According to r2SCAN, ordered Ba0.5Sr0.25Ca0.25 in #225 has a D_calc of 2.90 g/cm3, an E_coh of 1.95 eV per atom and a density of states at the Fermi level of 1.68 per eV per atom. At the r2SCAN+U level, LiNiFeF6 in P42nm shows a site magnetic moment (max.) of 4.09 μB, a saturation magnetization of 0.36 T and an energy by which FM order is favored over the best competing order of -33 meV per magnetic atom. According to PBEsol, B3N2P in I-4m2 has an average electron effective mass of 0.41 m_e. At the PBEsol level, IrRhAl2 in P4/mmm shows a bulk resistivity × MFP, directional mean of 17.69 10⁻¹⁶ Ω m², an in-plane ρλ product of 16.65 10⁻¹⁶ Ω m², a ρλ figure of merit for c-axis transport of 20.23 10⁻¹⁶ Ω m², a Poisson's ratio from the Hill-averaged bulk and shear moduli of 0.305, a longitudinal wave velocity of the polycrystalline aggregate of 5.794 km s⁻¹ and a polycrystalline shear wave velocity of 3.072 km s⁻¹. According to PBEsol, wurtzite SiGe in P63mc (+1.2% biaxial strain in the (0001) plane) has an elastic stiffness coefficient c33 of 184.0 GPa, an elastic stiffness coefficient c44 of 44.96 GPa, an energy difference ΔE with respect to the unstrained lattice of 3.585 meV atom⁻¹, an average in-plane normal stress (+ tensile, − compressive) of 2.331 GPa, a Poisson's ratio from the Hill-averaged bulk and shear moduli of 0.200 and a longitudinal wave velocity of the polycrystalline aggregate of 6.210 km s⁻¹. According to r2SCAN+rVV10, Pb3(CO3)2F2 in C2 has a decomposition energy ΔEd (compound minus competing phases) of 9 meV atom⁻¹. At the PBE level, Al1 Au2 Zn1 in #164 shows a D_calc of 10.77 g/cm3, a decomposition energy ΔEd (compound minus competing phases) of 105 meV atom⁻¹, an E_coh of 2.87 eV per atom and a density of states at the Fermi level of 0.31 per eV per atom. At the r2SCAN+rVV10 with independent particles and G0W0's gap, at long wavelengths level, K3 P1 in #194 (gap: G0W0, wavelength: 589, thickness: 500) shows a static refractive index in the independent-particle approximation of 2.38 and an independent-particle birefringence Δn in the long-wavelength limit of 0.154. According to PET-OMAD-S (machine-learned potential), L12 Ag3In (at 5 GPa) has a volume per atom of 16.9 Å³ per atom. When Ag3In (Pm-3m) at ambient pressure is measured, the volume is 17.79 Å³/atom (diffraction). According to r2SCAN, ordered Ta0.5Nb0.5 in #221 has an electron-phonon mass enhancement parameter λ of 1.224 and an electronic mean free path ℓ at room temperature of 2.854 nm. Experimentally, TaNb (alloy, Im-3m) has an electron–phonon coupling constant of 0.708 (by McMillan's formula). According to SevenNet-0 (machine-learned potential), hexagonal WC in #187 (+3% biaxial strain in the (0001) plane, other dimensions held) has a lowest Γ-point phonon frequency excluding acoustic modes (imaginary reported as negative) of 342.8 1/cm. According to PBE+D3, GaAlBP3 in P3m1 has a formation energy of -0.30 eV per atom. According to r2SCAN+rVV10, La1 O1 P1 Zn1 in #129 has a bulk elastic modulus of 83 GPa. According to r2SCAN+rVV10, F2 O5 Te3 in #4 has a calculated band gap Eg of 3.47 eV. According to LDA, Ga1 P1 has a volume per atom of 20.1 Å³ per atom. When it is measured, the volume is 20.24 Å³/atom (diffraction). At the r2SCAN level, TiSiO4 in I-4 (on the lattice of GeSiO4) shows an average nearest-neighbor distance of 1.649 Å and an average nearest-neighbor distance at the 4-coordinate Ti site of 1.803 Å. At the rev-vdW-DF2 level, a 2D sheet of ordered WS1.5Se0.5 in #6 (1 layer) shows a cleaving energy of 0.36 J/m2. According to WC, hcp La in P63/mmc (-1.5% biaxial strain in the (10-10) plane) (remark: doubtful) has a mean Fermi speed of 3.007 10⁵ m/s. According to r2SCAN, As2 Nd1 Ni2 in #129 has a min. plasma freq. over all directions of 3.08 eV, a maximum plasma frequency over all directions of 4.25 eV, a √⟨v_F²⟩ of 5.39 10⁵ m/s, a resistivity–MFP product of 18.4 10⁻¹⁶ Ω m², a (ρλ)_min (best transport axis) of 15.1 10⁻¹⁶ Ω m² and a ρλ figure of merit along the least favorable axis of 32.5 10⁻¹⁶ Ω m². At the PBEsol, for the best-conducting or the mean polarisation level, Al1 Sc1 Te1 in #129 (wavelength: 800, thickness: 10) shows a first plasmon energy Ep (best-conducting or mean polarisation) of 16.47 eV. According to r2SCAN+rVV10, Bi1 Ga1 In2 S6 in #11 has an energy to release solid elemental sulfur of 0.78 eV per S atom and a first-step mass loss due to S release of 2.3 %. According to PBE0, Ru2O5 in C2/c has a calculated smallest direct gap of 1.90 eV and a D_calc of 6.35 g/cm3. At the r2SCAN level, Ag5 Ca1 P1 in #129 shows a D_calc of 7.76 g/cm3, a decomposition energy ΔEd (compound minus competing phases) of 41 meV atom⁻¹, an E_coh of 3.17 eV per atom and a density of states at the Fermi level of 0.23 per eV per atom. According to r2SCAN, Nb2 Ni1 Os5 in #123 has a formation energy of -0.13 eV per atom.